First-principles data

compound  space group  system  observed  method  result
HoCo2Ge2  I4/mmm  -  -  r2SCAN  energy above the ground-state hull 0.0 meV atom⁻¹; D(EF) 0.48 per eV per atom; unenhanced Sommerfeld coefficient γ 5.65 mJ/(mol K²); crystal density 9.13 g/cc; net moment of the non-4f electrons 0.00 μB per formula unit
La3BiThO4Te  P4mm  -  -  r2SCAN, harmonic, at constant volume  r²SCAN-calculated harmonic lattice heat capacity Cv at 298 K 223 J/(mol K)
TaV2Rh  Ama2  -  -  r2SCAN  energy above the ground-state hull 38 meV atom⁻¹; crystal binding energy relative to isolated atoms 6.01 eV/atom; D(EF) 0.51 per eV per atom; unenhanced Sommerfeld coefficient γ 4.80 mJ/(mol K²); crystal density 10.94 g/cc; ΔHf (incl. SOC) -0.333 eV/atom
TiFeP  P-62m  -  -  PBEsol+DMFT  Sommerfeld coefficient 9.129 mJ/(mol K²)
Ba2CuO3  Immm  +1% uniaxial strain parallel to [001]  -  PBEsol+DMFT  Sommerfeld coefficient 2.016 mJ/(mol K²)
CuAg2Zn  P4mm  -  -  r2SCAN  energy above the ground-state hull 53 meV atom⁻¹; crystal binding energy relative to isolated atoms 2.78 eV/atom; D(EF) 0.26 per eV per atom; unenhanced Sommerfeld coefficient γ 2.48 mJ/(mol K²); crystal density 9.60 g/cc
Ca2AgIn  P4/mmm  -  -  r2SCAN  energy above the ground-state hull 33 meV atom⁻¹; crystal binding energy relative to isolated atoms 2.77 eV/atom; D(EF) 0.60 per eV per atom; unenhanced Sommerfeld coefficient γ 5.68 mJ/(mol K²); crystal density 4.70 g/cc
V2Cr2Al  R-3m  -  -  r2SCAN  energy above the ground-state hull 82 meV atom⁻¹; crystal binding energy relative to isolated atoms 4.09 eV/atom; D(EF) 1.00 per eV per atom; unenhanced Sommerfeld coefficient γ 11.80 mJ/(mol K²); crystal density 5.73 g/cc
InAlSe2  I4/mcm  -  -  r2SCAN+rVV10  energy above the ground-state hull 0.0 meV atom⁻¹; crystal binding energy relative to isolated atoms 3.78 eV/atom; D(EF) 0.05 per eV per atom; unenhanced Sommerfeld coefficient γ 0.52 mJ/(mol K²); crystal density 4.96 g/cc
Fr2LiEuI6  Fm-3m  -  -  r2SCAN+rVV10  energy above the ground-state hull 2 meV atom⁻¹; D(EF) 0.66 per eV per atom; unenhanced Sommerfeld coefficient γ 15.6 mJ/(mol K²); crystal density 5.26 g/cc; ΔHf (incl. SOC) -1.550 eV/atom
trigonal iridium ditelluride  -  -  IrTe2 (C2/m): Sommerfeld coefficient 1.8 mJ/(mol K²) (at low temperatures, from the heat capacity, on a polycrystal)  PBEsol + SOC  SC gap 0.44 meV; relative width of the superconducting gap distribution 31 %; superconducting London penetration depth 56 nm; coherence length ξ 160 nm; electronic specific heat coefficient γ including electron-phonon enhancement 7.2 mJ/(K² mol of formula units); electronic density of states N(EF) for both spin directions 0.60 per eV per atom
Co2CuAl3  P4/mmm  (101) surface, 5.4 Å film  -  PBEsol+DMFT  Sommerfeld coefficient 18.504 mJ/(mol K²)